First-principles data

Q: What does DFT (PBEsol) give for AsTaO4 (Pc)?
A: The static dielectric constant is 18.

Q: What does r2SCAN+rVV10 give for Rb2P3 (Fmmm)?
A: The static dielectric constant is 7.

Q: What does DFT (LDA) give for GeSiO4 (Cmmm, #65) (-1.5% biaxial strain in the (001) plane)?
A: The static dielectric constant is 11.

Q: What does DFT (PBEsol) give for LaLuO3 (P3m1, #156) (on the lattice of YLuO3)?
A: The static dielectric constant is 16.
Experiment gives unstrained LaLuO3 (perovskite, Pnma) a static permittivity of 22 (single crystal).

Task: estimate the DFT (r2SCAN) result for calcite-type CdCO3.
Answer: static dielectric constant 10

Task: estimate the DFT (PBEsol) result for MgCdSSe (P3m1, #156).
Answer: static dielectric constant 8

Task: estimate the PBEsol+U result for spinel CdCr2S4 (Fd-3m).
Answer: static dielectric constant 12
Experimentally, it has a static permittivity of 9.79 (spinel, 300 K).

Task: estimate the DFT (r2SCAN) result for NaDyTi2O6 (Pmc2_1, #26).
Answer: static dielectric constant 52

Q: What does DFT (r2SCAN) give for CsLi4BrCl4 (Amm2, #38)?
A: The static dielectric constant is 5.

Task: estimate the DFT (PBEsol) result for GaBP2 (P3m1) (remark: doubtful).
Answer: static dielectric constant 11

Task: estimate the DFT (PBEsol) result for LaY2H6F3 (R-3m, #166).
Answer: static dielectric constant 15

Task: estimate the DFT (PBEsol) result for orthorhombic CaCl2 (Pnnm, #58).
Answer: static dielectric constant 7
Experimentally, it has a static permittivity of 10.5 (deformed rutile).

Q: What does PBE+D3(BJ) give for WMoS2Se2 (P-6m2, #187) (-1% uniaxial strain along [1-100]) (remark: doubtful)?
A: The static dielectric constant is 13.

Q: What does PBE+D4 give for c-BN (-2% biaxial strain in the (001) plane)?
A: The static dielectric constant is 7.
Experimentally, unstrained BN (zincblende, F-43m) has a static permittivity of 7.1.

Q: What does DFT (r2SCAN) give for LiAgF2 (R-3m) (-3% uniaxial strain along [1-100])?
A: The static dielectric constant is 8.

Task: estimate the r2SCAN+rVV10 result for TlBiTe2 (R-3m, #166).
Answer: static dielectric constant 98

Task: estimate the DFT (r2SCAN) result for Cs2AgCl (R-3m, #166).
Answer: static dielectric constant 6

Task: estimate the DFT (r2SCAN) result for CsH4F5 (Fdd2, #43).
Answer: static dielectric constant 4

Q: What does DFT (r2SCAN) give for CdGeN2 (I-42d, #122)?
A: The static dielectric constant is 12.

Q: What does DFT (PBEsol) give for cubic SrF2 (+1.2% biaxial strain in the (110) plane)?
A: The static dielectric constant is 7.
Experiment gives unstrained SrF2 (Fm-3m) a static permittivity of 6.48.

Q: What does r2SCAN+rVV10 give for K2SeBr2Cl4 (I4/m, #87)?
A: The static dielectric constant is 8.

Task: estimate the DFT (PBEsol) result for NaN3 (I4/mcm, #140).
Answer: static dielectric constant 8
As measured, NaN3 (R-3m) has a static permittivity of 6.4.

Task: estimate the DFT (PBEsol) result for Sc2YInN4 (Pmm2, #25) (remark: doubtful).
Answer: static dielectric constant 59

Q: What does DFT (PBEsol) give for zinc-blende GaP (F-43m, #216)?
A: The static dielectric constant is 13.
In experiments on it, the static permittivity is 11.1 (zincblende, 300 K).

Task: estimate the DFT (r2SCAN) result for AgBiP2S6 (P21).
Answer: static dielectric constant 24

Q: What does DFT (r2SCAN) give for corundum-type In2O3 (R-3c, #167)?
A: The static dielectric constant is 12.

Task: estimate the DFT (PBEsol) result for InScO3 (C2/m, #12) (at 10 GPa).
Answer: static dielectric constant 17

Task: estimate the DFT (r2SCAN) result for Rb2NaBiF6 (P21/c).
Answer: static dielectric constant 9

Task: estimate the r2SCAN+D3(BJ)-ATM result for InGaAl2N4 (I-4, #82) (+2.4% uniaxial strain along [100], other dimensions held).
Answer: static dielectric constant 10

Task: estimate the DFT (r2SCAN) result for BaSrTi2O6 (Cm, #8).
Answer: static dielectric constant 73
When Ba0.5Sr0.5TiO3 (alloy, Pm-3m) is measured, the static permittivity is 1164 (dielectric measurement at 1 kHz).

Q: What does DFT (PBE) give for zinc-blende BP?
A: The static dielectric constant is 9.
In experiments on it, the static permittivity is 11 (cubic, 298 K).

Q: What does DFT (PBE) give for zinc-blende AlSb (-4.5% biaxial strain in the (001) plane)?
A: The static dielectric constant is 13.
Measurements on unstrained AlSb (F-43m) find a static permittivity of 11 (300 K).